1. tetragonal AlNi14Ta (P4/mmm, No. 123): r²SCAN energy above hull 49 meV/atom, cohesive energy 4.95 eV/atom, states at Fermi level 1.02 per eV per atom, unenhanced Sommerfeld coefficient 38.4 mJ/(mol K²), density 9.69 g/cm³, formation energy with spin-orbit coupling -0.159 eV/atom
2. rhombohedral Sn4Pt2Ni (R-3m, No. 166): r²SCAN energy above hull 25 meV/atom, cohesive energy 4.56 eV/atom, states at Fermi level 0.32 per eV per atom, unenhanced Sommerfeld coefficient 5.32 mJ/(mol K²), density 10.78 g/cm³, formation energy with spin-orbit coupling -0.392 eV/atom
3. orthorhombic Sn4Pd2Y (Pnma, No. 62): r²SCAN energy above hull 52 meV/atom, cohesive energy 4.14 eV/atom, states at Fermi level 0.35 per eV per atom, unenhanced Sommerfeld coefficient 5.67 mJ/(mol K²), density 8.25 g/cm³, formation energy with spin-orbit coupling -0.517 eV/atom
4. tetragonal InPt2CaSi (P4/nmm, No. 129): r²SCAN energy above hull 0.0 meV/atom, cohesive energy 5.06 eV/atom, states at Fermi level 0.50 per eV per atom, unenhanced Sommerfeld coefficient 5.90 mJ/(mol K²), density 9.77 g/cm³, formation energy with spin-orbit coupling -0.934 eV/atom
5. RuPdZnGa (Pmmm): r²SCAN energy above hull 19 meV/atom, cohesive energy 4.12 eV/atom, states at Fermi level 0.33 per eV per atom, unenhanced Sommerfeld coefficient 3.16 mJ/(mol K²), density 10.39 g/cm³
6. La2AgAl (P4/mmm): r²SCAN energy above hull 34 meV/atom, cohesive energy 3.91 eV/atom, states at Fermi level 0.81 per eV per atom, unenhanced Sommerfeld coefficient 7.60 mJ/(mol K²), density 6.20 g/cm³
7. tetragonal NiFe5Si2 (P-4m2, No. 115): r²SCAN energy above hull 0.0 meV/atom, cohesive energy 4.94 eV/atom, states at Fermi level 0.59 per eV per atom, unenhanced Sommerfeld coefficient 11.20 mJ/(mol K²), density 7.38 g/cm³
8. YSc5Ni4 (P4/mmm): r²SCAN energy above hull 40 meV/atom, cohesive energy 4.63 eV/atom, states at Fermi level 0.87 per eV per atom, unenhanced Sommerfeld coefficient 20.6 mJ/(mol K²), density 5.02 g/cm³
9. cubic ZnFe7 (Fm-3m, No. 225): r²SCAN energy above hull 65 meV/atom, cohesive energy 4.21 eV/atom, states at Fermi level 0.54 per eV per atom, unenhanced Sommerfeld coefficient 10.24 mJ/(mol K²), density 7.79 g/cm³
10. rhombohedral InHf2C (R3m, No. 160): r²SCAN energy above hull 29 meV/atom, cohesive energy 6.47 eV/atom, states at Fermi level 0.21 per eV per atom, unenhanced Sommerfeld coefficient 2.00 mJ/(mol K²), density 11.41 g/cm³, formation energy with spin-orbit coupling -0.793 eV/atom [observed: InHf2C (211 MAX phase, P63/mmc): Sommerfeld coefficient = 3.4 mJ/(mol K²) (low-temperature heat capacity); InHf2C (P63/mmc): density = 11.57 g/cm³ (theoretical density from lattice parameters)]
11. tetragonal CoTi2 (I4/mmm, No. 139): r²SCAN energy above hull 14 meV/atom, cohesive energy 4.96 eV/atom, states at Fermi level 0.77 per eV per atom, unenhanced Sommerfeld coefficient 5.43 mJ/(mol K²), density 5.93 g/cm³ [observed: CoTi2 (Fd-3m): Sommerfeld coefficient = 5.85 mJ/(mol K²) (by heat capacity, on a single crystal)]
12. HfPt8 (I4/mmm): r²SCAN energy above hull 0.0 meV/atom, cohesive energy 6.32 eV/atom, states at Fermi level 0.93 per eV per atom, unenhanced Sommerfeld coefficient 19.71 mJ/(mol K²), density 20.52 g/cm³, formation energy with spin-orbit coupling -0.541 eV/atom
13. AuRh2S4 (Fd-3m): r²SCAN energy above hull 70 meV/atom, cohesive energy 4.19 eV/atom, states at Fermi level 0.77 per eV per atom, unenhanced Sommerfeld coefficient 12.67 mJ/(mol K²), density 6.98 g/cm³, formation energy with spin-orbit coupling -0.467 eV/atom
14. tetragonal GaIr2Mg (P4/mmm, No. 123): r²SCAN energy above hull 8 meV/atom, cohesive energy 5.20 eV/atom, states at Fermi level 0.22 per eV per atom, unenhanced Sommerfeld coefficient 2.08 mJ/(mol K²), density 13.99 g/cm³, formation energy with spin-orbit coupling -0.473 eV/atom
15. rock-salt HoP: r²SCAN energy above hull 0.0 meV/atom, states at Fermi level 0.08 per eV per atom, unenhanced Sommerfeld coefficient 0.38 mJ/(mol K²), density 7.28 g/cm³ [observed: density = 7.304 g/cm³ (X-ray)]
16. orthorhombic FeZr4N2 (Cmcm, No. 63): r²SCAN energy above hull 46 meV/atom, cohesive energy 6.45 eV/atom, states at Fermi level 0.42 per eV per atom, unenhanced Sommerfeld coefficient 6.86 mJ/(mol K²), density 7.03 g/cm³
17. CaMg3Zn8 (R3m): r²SCAN energy above hull 30 meV/atom, cohesive energy 1.77 eV/atom, states at Fermi level 0.25 per eV per atom, unenhanced Sommerfeld coefficient 7.1 mJ/(mol K²), density 5.19 g/cm³
18. hexagonal Ni3YSi2 (P6/mmm, No. 191): r²SCAN energy above hull 51 meV/atom, cohesive energy 5.29 eV/atom, states at Fermi level 0.60 per eV per atom, unenhanced Sommerfeld coefficient 8.46 mJ/(mol K²), density 6.48 g/cm³
19. tetragonal Pd3ZrHf2 (P4/mmm, No. 123): r²SCAN energy above hull 75 meV/atom, cohesive energy 5.73 eV/atom, states at Fermi level 0.78 per eV per atom, unenhanced Sommerfeld coefficient 10.98 mJ/(mol K²), density 11.52 g/cm³, formation energy with spin-orbit coupling -0.610 eV/atom
20. orthorhombic IrRh5Hf6 (Immm, No. 71): r²SCAN energy above hull 74 meV/atom, cohesive energy 6.94 eV/atom, states at Fermi level 0.73 per eV per atom, unenhanced Sommerfeld coefficient 20.5 mJ/(mol K²), density 14.23 g/cm³, formation energy with spin-orbit coupling -0.906 eV/atom
21. hexagonal Mn6YAs4 (P-6m2, No. 187): r²SCAN energy above hull 59 meV/atom, cohesive energy 3.75 eV/atom, states at Fermi level 0.39 per eV per atom, unenhanced Sommerfeld coefficient 10.2 mJ/(mol K²), density 6.45 g/cm³
22. monoclinic PuCe5P6 (C2/m, No. 12): r²SCAN energy above hull 4 meV/atom, cohesive energy 5.34 eV/atom, states at Fermi level 1.07 per eV per atom, unenhanced Sommerfeld coefficient 30.4 mJ/(mol K²), density 6.09 g/cm³, formation energy with spin-orbit coupling -1.717 eV/atom
23. La2RuGa2 (C2/m): r²SCAN energy above hull 56 meV/atom, cohesive energy 4.56 eV/atom, states at Fermi level 0.45 per eV per atom, unenhanced Sommerfeld coefficient 5.30 mJ/(mol K²), density 7.40 g/cm³
24. tetragonal Bi2GaLa7N2 (I4/mmm, No. 139): r2SCAN+rVV10 energy above hull 19 meV/atom, cohesive energy 5.07 eV/atom, states at Fermi level 0.65 per eV per atom, unenhanced Sommerfeld coefficient 18.5 mJ/(mol K²), density 7.33 g/cm³, formation energy with spin-orbit coupling -1.119 eV/atom